DFT results

Formula & Symmetry & experiment & Method & Birefringence at the HSE06 level & Refractive index n (HSE06) \\
\hline
Pb5Ti6O15(SeO3)2 & R-3m & - & HSE06, on the structure from r2SCAN, of the electrons alone, at long wavelengths & 0.235 & 2.366 \\
Na3Ca2SbO6 & C2/m & - & HSE06, on the structure from r2SCAN, of the electrons alone, at long wavelengths & 0.103 & 1.727 \\
Zn2(PO4)(OH) & Pnnm & Zn2(PO4)(OH) (P-1): refractive index = 1.713 (at 589 nm, greatest principal value) & HSE06, on the structure from r2SCAN, of the electrons alone, at long wavelengths & 0.033 & 1.653 \\